First-principles data

When VPt3 (Pm-3m) is calculated with r2SCAN, the volume at 300 K is 14.94 Å³/atom, the density at 300 K is 17.67 g/cm³, the static bulk modulus is 250 GPa, the bulk modulus at 0 K is 247 GPa, the bulk modulus at 300 K is 241 GPa and the heat capacity at constant pressure at 300 K is 100.0 J/(mol K). Experiment gives it a volume of 14.49 Å³/atom (diffraction).